DFT results

r²SCAN predicts that TiRh₅Zn₄ (space group P4/mmm) has an energy above hull (E_hull) of 38 meV per atom, an E_coh of 4.37 eV per atom, an electronic density of states at the Fermi level N(EF) of 0.38 per eV per atom, a bare Sommerfeld coefficient of 9.0 mJ/(mol K²) and a calculated density of 10.08 g/cm³.
r²SCAN predicts that Mg₂Pt₅ZnB₂ (space group P4/mbm) has an energy above hull (E_hull) of 32 meV per atom, an E_coh of 5.17 eV per atom, an electronic density of states at the Fermi level N(EF) of 0.31 per eV per atom, a bare Sommerfeld coefficient of 7.3 mJ/(mol K²), a calculated density of 13.63 g/cm³ and an energy of formation including the spin-orbit interaction of -0.572 eV per atom.
r²SCAN predicts that RhPt4In (space group C2/m) has an energy above hull (E_hull) of 54 meV per atom, an E_coh of 5.34 eV per atom, an electronic density of states at the Fermi level N(EF) of 1.06 per eV per atom, a bare Sommerfeld coefficient of 15.06 mJ/(mol K²), a calculated density of 17.64 g/cm³ and an energy of formation including the spin-orbit interaction of -0.228 eV per atom.
r²SCAN predicts that MgCo₆Ga₆ (space group Immm) has an energy above hull (E_hull) of 29 meV per atom, an E_coh of 3.79 eV per atom, an electronic density of states at the Fermi level N(EF) of 0.43 per eV per atom, a bare Sommerfeld coefficient of 13.3 mJ/(mol K²) and a calculated density of 7.61 g/cm³.
r²SCAN predicts that Pd₉Al₂Sn (space group P4/mmm) has an energy above hull (E_hull) of 40 meV per atom, an E_coh of 4.51 eV per atom, an electronic density of states at the Fermi level N(EF) of 0.71 per eV per atom, a bare Sommerfeld coefficient of 20.2 mJ/(mol K²), a calculated density of 10.41 g/cm³ and an energy of formation including the spin-orbit interaction of -0.558 eV per atom.
r²SCAN predicts that Ni₁₂Pt₃Cu (space group P4/mmm) has an energy above hull (E_hull) of 20 meV per atom, an E_coh of 4.85 eV per atom, an electronic density of states at the Fermi level N(EF) of 1.10 per eV per atom, a bare Sommerfeld coefficient of 41.6 mJ/(mol K²), a calculated density of 12.11 g/cm³ and an energy of formation including the spin-orbit interaction of -0.052 eV per atom.
r²SCAN gives HfZr₂NbZn₈ (space group R3m) an energy above hull (E_hull) of 13 meV per atom, an E_coh of 3.30 eV per atom, an electronic density of states at the Fermi level N(EF) of 0.41 per eV per atom, a bare Sommerfeld coefficient of 11.6 mJ/(mol K²), a calculated density of 8.46 g/cm³ and an energy of formation including the spin-orbit interaction of -0.304 eV per atom.
r²SCAN predicts that InMo₃Se₃ (space group P6₃/m) has an energy above hull (E_hull) of 0.0 meV per atom, an E_coh of 4.36 eV per atom, an electronic density of states at the Fermi level N(EF) of 0.017 per eV per atom, a bare Sommerfeld coefficient of 0.28 mJ/(mol K²) and a calculated density of 6.67 g/cm³. When InMo3Se3 (P63/m) is measured, the Sommerfeld coefficient is 0.91 mJ/(mol K²) for In2Mo6Se6 (with about 5% of the In missing, from 1.3 to 10 K, by relaxation calorimetry, on a single crystal).
r²SCAN gives La₂Mg₁₂Pt₇ (space group P6̄) an energy above hull (E_hull) of 5 meV per atom, an E_coh of 4.06 eV per atom, an electronic density of states at the Fermi level N(EF) of 0.39 per eV per atom, a bare Sommerfeld coefficient of 19.3 mJ/(mol K²), a calculated density of 7.73 g/cm³ and an energy of formation including the spin-orbit interaction of -0.783 eV per atom.
r²SCAN predicts that HfV₄Mn₅ (space group P4/mmm) has an energy above hull (E_hull) of 28 meV per atom, an E_coh of 4.30 eV per atom, an electronic density of states at the Fermi level N(EF) of 0.64 per eV per atom, a bare Sommerfeld coefficient of 15.1 mJ/(mol K²), a calculated density of 7.65 g/cm³ and an energy of formation including the spin-orbit interaction of -0.187 eV per atom.
r²SCAN predicts that CeNbGe₃ (space group P6₃/mmc) has an energy above hull (E_hull) of 0.0 meV per atom, an E_coh of 5.04 eV per atom, an electronic density of states at the Fermi level N(EF) of 0.47 per eV per atom, a bare Sommerfeld coefficient of 5.50 mJ/(mol K²) and a calculated density of 7.36 g/cm³.
r²SCAN predicts that YPt3Ga2 (space group P6/mmm) has an energy above hull (E_hull) of 60 meV per atom, an E_coh of 5.44 eV per atom, an electronic density of states at the Fermi level N(EF) of 0.29 per eV per atom, a bare Sommerfeld coefficient of 4.14 mJ/(mol K²), a calculated density of 12.83 g/cm³ and an energy of formation including the spin-orbit interaction of -0.943 eV per atom.
r2SCAN+rVV10 predicts that Cs₂LaUS₄ (space group P2/m) has an energy above hull (E_hull) of 4 meV per atom, an E_coh of 4.99 eV per atom, an electronic density of states at the Fermi level N(EF) of 0.07 per eV per atom, a bare Sommerfeld coefficient of 1.36 mJ/(mol K²), a calculated density of 5.11 g/cm³ and an energy of formation including the spin-orbit interaction of -1.961 eV per atom.
r²SCAN gives Ba₃Nb₂O₇ (space group I4/mmm) an energy above hull (E_hull) of 0.0 meV per atom, an E_coh of 6.31 eV per atom, an electronic density of states at the Fermi level N(EF) of 0.23 per eV per atom, a bare Sommerfeld coefficient of 6.5 mJ/(mol K²) and a calculated density of 6.50 g/cm³.
r²SCAN predicts that SrPd₄Pt₂ (space group I4/mmm) has an energy above hull (E_hull) of 71 meV per atom, an E_coh of 4.58 eV per atom, an electronic density of states at the Fermi level N(EF) of 1.04 per eV per atom, a bare Sommerfeld coefficient of 17.15 mJ/(mol K²), a calculated density of 12.29 g/cm³ and an energy of formation including the spin-orbit interaction of -0.361 eV per atom.
r²SCAN predicts that ordered Fe₃Sn₀.₅Si₀.₅ (space group P4/mmm) has an energy above hull (E_hull) of 95 meV per atom, an E_coh of 4.52 eV per atom, an electronic density of states at the Fermi level N(EF) of 0.64 per eV per atom, a bare Sommerfeld coefficient of 6.00 mJ/(mol K²), a calculated density of 7.91 g/cm³ and an energy of formation including the spin-orbit interaction of -0.028 eV per atom.
r²SCAN gives CaZrIr₄ (space group F4̄3m) an energy above hull (E_hull) of 66 meV per atom, an E_coh of 6.68 eV per atom, an electronic density of states at the Fermi level N(EF) of 0.43 per eV per atom, a bare Sommerfeld coefficient of 6.12 mJ/(mol K²), a calculated density of 14.51 g/cm³ and an energy of formation including the spin-orbit interaction of -0.646 eV per atom.
r²SCAN predicts that Y6Au2Al (space group Immm) has an energy above hull (E_hull) of 61 meV per atom, an E_coh of 4.43 eV per atom, an electronic density of states at the Fermi level N(EF) of 0.95 per eV per atom, a bare Sommerfeld coefficient of 20.16 mJ/(mol K²), a calculated density of 6.43 g/cm³ and an energy of formation including the spin-orbit interaction of -0.551 eV per atom.
r²SCAN predicts that YMo2Fe2 (space group I4/mmm) has an energy above hull (E_hull) of 279 meV per atom, an E_coh of 4.67 eV per atom, an electronic density of states at the Fermi level N(EF) of 0.78 per eV per atom, a bare Sommerfeld coefficient of 9.25 mJ/(mol K²) and a calculated density of 7.71 g/cm³.
r2SCAN+rVV10 predicts that BaCaIrGa (space group R3m) has an energy above hull (E_hull) of 61 meV per atom, an E_coh of 4.22 eV per atom, an electronic density of states at the Fermi level N(EF) of 0.60 per eV per atom, a bare Sommerfeld coefficient of 5.68 mJ/(mol K²), a calculated density of 5.71 g/cm³ and an energy of formation including the spin-orbit interaction of -0.446 eV per atom.
r²SCAN gives NdRu₄P₁₂ skutterudite an energy above hull (E_hull) of 16 meV per atom, an electronic density of states at the Fermi level N(EF) of 0.25 per eV per atom, a bare Sommerfeld coefficient of 10.0 mJ/(mol K²) and a calculated density of 5.81 g/cm³.
r²SCAN predicts that BaAu₁₂Al₆ (space group R3̄m) has an energy above hull (E_hull) of 79 meV per atom, an E_coh of 3.79 eV per atom, an electronic density of states at the Fermi level N(EF) of 0.27 per eV per atom, a bare Sommerfeld coefficient of 12.0 mJ/(mol K²), a calculated density of 12.26 g/cm³ and an energy of formation including the spin-orbit interaction of -0.397 eV per atom.
r²SCAN predicts that Mn₅Ru₃ (space group Cmmm) has an energy above hull (E_hull) of 2 meV per atom, an E_coh of 4.51 eV per atom, an electronic density of states at the Fermi level N(EF) of 0.61 per eV per atom, a bare Sommerfeld coefficient of 11.52 mJ/(mol K²) and a calculated density of 8.87 g/cm³.
r²SCAN predicts that Ni₂RuIrAl₄ (space group R3̄m) has an energy above hull (E_hull) of 58 meV per atom, an E_coh of 5.41 eV per atom, an electronic density of states at the Fermi level N(EF) of 0.48 per eV per atom, a bare Sommerfeld coefficient of 9.04 mJ/(mol K²), a calculated density of 8.51 g/cm³ and an energy of formation including the spin-orbit interaction of -0.764 eV per atom.